HSE06 hybrid DFT gives Ba3Ru2O10 (P3) a calculated smallest direct gap of 2.23 eV. HSE06 hybrid DFT gives LuAgTe2 (P-3m1) a calculated smallest direct gap of 2.00 eV, a calculated band gap with SOC of 0.92 eV and a calculated SOC-corrected minimum direct gap of 1.80 eV. HSE06 hybrid DFT predicts that Sm3FeAlS7 (P63) (remark: 4f levels left out) has a calculated smallest direct gap of 2.81 eV. HSE06 hybrid DFT gives In2VCl5 (Imm2) a calculated smallest direct gap of 2.16 eV. HSE06 hybrid DFT gives KZrS2F (P21/m) a calculated smallest direct gap of 2.59 eV and a calculated band gap with SOC of 2.57 eV. r2SCAN meta-GGA predicts that Sr2Al2SiO7 (P21) has a calculated smallest direct gap of 5.14 eV. As measured, Sr2Al2SiO7 (tetragonal, P-421m) has an optical gap of 5.72 eV (powder, host absorption edge, undoped, diffuse reflectance). HSE06 hybrid DFT gives KCu2TaS4 (Ama2) a calculated smallest direct gap of 3.07 eV. HSE06 hybrid DFT predicts that CaSn(PO4)2 (C2/m) has a calculated smallest direct gap of 5.68 eV, a calculated band gap with SOC of 5.50 eV and a calculated SOC-corrected minimum direct gap of 5.68 eV. HSE06 hybrid DFT predicts that LuBiV2O8 (I-4m2) has a calculated smallest direct gap of 4.25 eV, a calculated band gap with SOC of 3.86 eV and a calculated SOC-corrected minimum direct gap of 3.90 eV. HSE06 hybrid DFT gives TlAg2AuF8 (P-1) a calculated smallest direct gap of 2.35 eV, a calculated band gap with SOC of 2.30 eV and a calculated SOC-corrected minimum direct gap of 2.30 eV. HSE06 hybrid DFT predicts that LaTeF (P63/mmc) has a calculated smallest direct gap of 1.65 eV, a calculated band gap with SOC of 1.35 eV and a calculated SOC-corrected minimum direct gap of 1.35 eV. HSE06 hybrid DFT predicts that calciotantite (CaTa4O11) has a calculated smallest direct gap of 5.21 eV. In the lab, it shows a band gap of 4.5 eV (optical transmission). r2SCAN+U predicts that Li4Co3Mn(PO4)4 (Pm) has a calculated smallest direct gap of 2.92 eV. HSE06 hybrid DFT gives C4H14F2N2O10P2U2 (P-1) a calculated smallest direct gap of 4.49 eV, a calculated band gap with SOC of 4.33 eV and a calculated SOC-corrected minimum direct gap of 4.35 eV. HSE06 hybrid DFT gives Sr2SnS3F2 (Pnma) a calculated smallest direct gap of 3.31 eV. G0W0@r2SCAN, plus r2SCAN's shift by spin-orbit coupling predicts that K4Ge(P2S6)2 (C2/c) (on the r2SCAN+rVV10 structure) has a calculated smallest direct gap of 4.00 eV. HSE06 hybrid DFT gives CdZrTeO6 (P312) a calculated smallest direct gap of 3.98 eV. HSE06 hybrid DFT predicts that GaUBr5 (C2/c) has a calculated smallest direct gap of 2.60 eV. HSE06 hybrid DFT predicts that RbAgSe4 (P212121) has a calculated smallest direct gap of 1.95 eV and a calculated band gap with SOC of 1.92 eV. As measured, RbAgSe4 (P212121) has a band gap of 1.58 eV (optical diffuse reflectance). r2SCAN+rVV10 predicts that Ac2SnAt2 (R-3m) has a calculated smallest direct gap of 0.66 eV, a calculated band gap with SOC of 0.36 eV and a calculated SOC-corrected minimum direct gap of 0.54 eV. HSE06 hybrid DFT gives Sc(HPO4)(H2PO4)·H2O (P21/c) a calculated smallest direct gap of 6.99 eV and a calculated band gap with SOC of 6.99 eV. HSE06 hybrid DFT gives La2Ag2As3 (C2/m) a calculated smallest direct gap of 0.48 eV, a calculated band gap with SOC of 0.35 eV and a calculated SOC-corrected minimum direct gap of 0.46 eV. r2SCAN+U gives Li2Mg3MnO6 (C2/m) a calculated smallest direct gap of 2.54 eV. HSE06 hybrid DFT predicts that Ba6N3ClF2 (P-3m1) has a calculated smallest direct gap of 1.85 eV and a calculated band gap with SOC of 1.84 eV. HSE06 hybrid DFT gives C11H15N3O3 (P21) a calculated smallest direct gap of 2.81 eV and a calculated band gap with SOC of 2.79 eV. HSE06 hybrid DFT predicts that CsYCdS3 (Cmcm) has a calculated smallest direct gap of 3.84 eV. HSE06 hybrid DFT gives LuGeO3Cl (C2/m) a calculated smallest direct gap of 5.85 eV and a calculated band gap with SOC of 5.80 eV. r2SCAN+U gives FeGaF5 (Immm) a calculated smallest direct gap of 3.10 eV. HISS predicts that Ni3TeO6 (trinickel tellurate) (R3) (at the r2SCAN+U geometry) has a calculated smallest direct gap of 4.48 eV. In the lab, it shows an optical gap of 2.6 eV (roughly, the onset of strong interband transitions, at 4.2 and 300 K, from optical transmittance, on a single crystal). HSE06 hybrid DFT predicts that ordered Rb1.5K0.5UTe3 (C2/m) has a calculated smallest direct gap of 1.81 eV. HSE06 hybrid DFT gives ordered MgIn2Se0.5S3.5 (Cm) a calculated smallest direct gap of 1.76 eV. HSE06 hybrid DFT predicts that RaMnH9 (P63/mmc) has a calculated smallest direct gap of 4.70 eV, a calculated band gap with SOC of 4.48 eV and a calculated SOC-corrected minimum direct gap of 4.70 eV.